DFT results

cubic GeF4 (germanium(IV) fluoride) (I-43m, cubic), pressurized to 3 GPa | HSE06+D3 | calculated band gap: 7.84 eV
orthorhombic BaTi2O5 (barium dititanate) (Pnma, orthorhombic), +1.6% [010] uniaxial strain | B1WC | calculated band gap: 4.24 eV [experiment: unstrained BaTi2O5 (C2): band gap 3.4 eV (single crystal, optical absorption edge)]
CsSi3As3 (Pbam) | HSE | calculated band gap: 1.85 eV
tetragonal Fr2CaI2Cl2 (I4/mmm, tetragonal) | HSE | calculated band gap: 5.20 eV
tetragonal Ca5Pt2Sn (I4/mcm, tetragonal) | r²SCAN | calculated band gap: 0.00 eV
K2CaNiF6 (Fm-3m) | HSE | calculated band gap: 6.71 eV
orthorhombic RbCuZrS3 (Cmcm, orthorhombic) | HSE | calculated band gap: 1.54 eV [experiment: band gap 1.44 eV (diffuse reflectance)]
orthorhombic Y3NbO7 (Cmcm, orthorhombic) | HSE | calculated band gap: 4.36 eV
tetragonal ZnAl2GeSb4 (I-42m, tetragonal) | HSE | calculated band gap: 0.81 eV
antipolar orthorhombic zirconium dioxide | r²SCAN | calculated band gap: 4.28 eV [experiment: ZrO2 (phase not stated): band gap 5.8 eV (indirect)]
Na2BaCd2Sn2 (R-3m) | HSE | calculated band gap: 0.00 eV
tetragonal Ba3Tl2O6 (I4/mmm, tetragonal) | GGA-PBEsol | calculated band gap: 0.00 eV